{"formula": "Ge2MoCl7", "sg": "P3", "xc": "r2SCAN+D4", "density [g/cm³]": 2.82, "ΔE vs. competing phases [meV per atom]": 102}
{"formula": "HfN on 2.1 nm HfO2 and 0.5 nm SiO2, oxygen plane with 3 C", "xc": "Tsu-Esaki tunnelling with the PBEsol/HSE06 barrier and PBEsol band mass", "log10 gate leakage [A/cm²]": -3.81}
{"formula": "nitrate of potash (KNO3)", "sg": "P6_322", "xc": "DFT (r2SCAN)", "formation energy from the elements [eV per atom]": -1.03, "measured": "KNO3 (rhomb): formation enthalpy = -494.5 kJ/mol (298 K)"}
{"formula": "L12 scandium trialuminide", "xc": "r2SCAN with the coupling to phonons", "electronic specific heat coefficient γ calculated with r2SCAN [mJ/(mol K²)]": 3.31}
{"formula": "EuOs4Si4", "sg": "I4/mmm", "xc": "DFT (r2SCAN)", "maximum on-site magnetic moment [Bohr magnetons]": 6.60, "saturation magnetization [T]": 0.52, "abs((N_↑ − N_↓)/(N_↑ + N_↓)) at EF [%]": 30, "E(lowest non-FM order) − E(FM) [meV per magnetic atom]": 20}
{"formula": "Hf2Zr3NiBi3", "sg": "P6_3/mcm", "xc": "DFT (r2SCAN)", "net spin moment [μB/atom]": 0.00}
{"formula": "Mg5Cd", "sg": "P-62m", "xc": "DFT (PBEsol)", "density of states within about 0.4 eV of the Fermi energy [states/eV per atom]": 0.341, "highest Γ-point phonon frequency of the simulation cell [cm⁻¹]": 255.4, "enthalpy of mixing ΔH_mix with respect to pure P63/mmc cadmium and P63/mmc magnesium [meV per atom]": -48.10}
{"formula": "CsCl-type LiHg", "sg": "Pm-3m", "xc": "DFT (PBEsol)", "C44 [GPa]": 32.52, "polycrystalline Poisson's ratio ν (Hill average)": 0.278, "polycrystalline longitudinal elastic wave velocity vl [km s⁻¹]": 2.612, "transverse acoustic velocity vT in polycrystalline form [km s⁻¹]": 1.448, "Debye temperature ΘD from the average sound velocity [K]": 185.7}
{"formula": "RbLiSe", "sg": "P4/nmm", "xc": "DD-RSH-CAM with spin-orbit coupling", "calculated bandgap [eV]": 4.29}
{"formula": "lucabindiite (KAs4O6Cl)", "xc": "DFT (r2SCAN)", "r2SCAN high-frequency relative permittivity": 3.53}
{"formula": "Si7Ge", "sg": "P-43m", "xc": "DFT (PBEsol)", "polycrystalline longitudinal elastic wave velocity vl [km s⁻¹]": 7.889, "transverse acoustic velocity vT in polycrystalline form [km s⁻¹]": 4.683, "Debye temperature ΘD from the average sound velocity [K]": 565.8}
{"formula": "C54-titanium disilicide", "case": "(001) plane strained biaxially by +2%", "xc": "DFT (PBEsol)", "lattice parameter a [Å]": 4.857, "b-axis lattice constant [Å]": 8.345, "unit cell dimension c [Å]": 8.457, "density [g/cm³]": 4.032, "average distance from each atom to its closest neighbor [Å]": 2.530, "shortest Si–neighbor distance in the first coordination shell [Å]": 2.525, "measured": "TiSi2 (Fddd): a = 4.8, b = 8.27, c = 8.55 Å (quoted from Rosenkranz and Frommeyer, on the paper's own axes); unstrained TiSi2 (Fddd): density = 4.12 g/cm³ (X-ray density)"}
{"formula": "trithallium phosphate (Tl3PO4)", "sg": "P6_3", "xc": "r2SCAN, for one domain at 0 K", "absolute value of the piezoelectric charge constant d33 along the c axis [pC/N]": 8.4}
{"formula": "VCr3", "sg": "Fm-3m", "xc": "DFT (PBEsol)", "remark": "doubtful", "enthalpy of mixing ΔH_mix with respect to pure Im-3m vanadium and Im-3m chromium [meV per atom]": -68.71}
{"formula": "BeZnS2", "sg": "P3m1", "xc": "DFT (PBEsol)", "lattice parameter a [Å]": 3.596, "unit cell dimension c [Å]": 5.959, "density [g/cm³]": 3.446, "average distance from each atom to its closest neighbor [Å]": 2.156, "shortest Be–neighbor distance in the first coordination shell [Å]": 2.090, "distance from Be to its farthest first-shell neighbor [Å]": 2.174}
{"formula": "CuIn2", "sg": "I4/mcm", "case": "fixed AgIn2 cell", "xc": "DFT-LDA", "calculated bandgap [eV]": 0.00}
{"formula": "Li2CuN", "sg": "P6/mmm", "xc": "hybrid DFT (HSE06)", "calculated bandgap [eV]": 0.54}
{"formula": "CsLuO2", "sg": "R-3m", "xc": "DFT (r2SCAN)", "r2SCAN high-frequency relative permittivity": 3.92}
{"formula": "K2AgNbO4", "sg": "Pmm2", "xc": "DFT (r2SCAN)", "density [g/cm³]": 4.41, "cohesive energy [eV per atom]": 4.86}
{"formula": "Cs2CdHfS4", "sg": "Fddd", "xc": "DFT (PBE)", "net spin moment [μB/atom]": 0.00}
{"formula": "LiGa", "sg": "Pm-3m", "xc": "DFT (r2SCAN)", "density [g/cm³]": 4.27, "cohesive energy [eV per atom]": 2.47, "density of states at the Fermi level [per eV per atom]": 0.26}
{"formula": "Mn2SiO4", "sg": "Fddd", "case": "transition: Néel", "xc": "r2SCAN+U fit to orders, Monte Carlo", "T_N from exchange constants fitted to spin-configuration energies [K]": 111, "measured": "Mn2SiO4 (orthorhombic, Pnma): Néel temperature = 50 K"}
{"formula": "NbV2O6", "sg": "P4_2/mnm", "xc": "DFT (r2SCAN)", "density [g/cm³]": 5.10, "cohesive energy [eV per atom]": 6.40, "density of states at the Fermi level [per eV per atom]": 0.30}
{"formula": "Pt3Tl2Pb", "sg": "P6/mmm", "xc": "DFT (r2SCAN)", "density [g/cm³]": 14.92, "cohesive energy [eV per atom]": 4.09, "density of states at the Fermi level [per eV per atom]": 0.529}
{"formula": "SnSi3", "sg": "Fmm2", "xc": "revTPSS", "remark": "doubtful: it includes the strain energy of another functional's geometry", "formation energy from the elements [eV per atom]": 0.20}
{"formula": "CoAl4", "sg": "I4/m", "xc": "DFT (r2SCAN)", "density of states within about 0.2 eV of the Fermi energy [states/eV per atom]": 0.414, "direction-averaged ωp [eV]": 4.971, "Drude plasma frequency for light polarized in the basal plane [eV]": 4.184, "intraband plasma frequency ωp (E ∥ c) [eV]": 6.255, "(ρλ)_avg over directions [10⁻¹⁶ Ω m²]": 14.81, "ρλ figure of merit for basal-plane transport [10⁻¹⁶ Ω m²]": 19.84}
{"formula": "cubic BaSnO3", "sg": "Pm-3m", "xc": "GLLB-SC", "remark": "doubtful", "orientationally averaged effective hole mass (harmonic average) [m_0]": 1.305}
{"formula": "LaNi2B6", "sg": "Immm", "xc": "DFT (r2SCAN)", "density [g/cm³]": 6.27, "ΔE vs. competing phases [meV per atom]": 190, "cohesive energy [eV per atom]": 5.96, "density of states at the Fermi level [per eV per atom]": 0.32}
{"formula": "YNiSb", "sg": "F-43m", "case": "+2.4% biaxial strain in the (001) plane", "xc": "DFT (PBEsol)", "volume [Å³/atom]": 21.3, "measured": "unstrained YNiSb (F-43m): volume = 20.96 Å³/atom (diffraction)"}
{"formula": "InGa2AlAs4", "sg": "P-4m2", "xc": "PBE+D3", "volume [Å³/atom]": 24.7}
{"formula": "common salt (NaCl)", "xc": "DFT-LDA", "remark": "without LO-TO splitting", "ω_max(Γ) [cm⁻¹]": 195, "measured": "NaCl (Fm-3m): highest zone-centre phonon = 164 cm⁻¹ (film, far-infrared transmission)"}
{"formula": "ThBeSiC2", "sg": "P3m1", "xc": "vdW-DF-cx", "formation energy from the elements [eV per atom]": -0.26}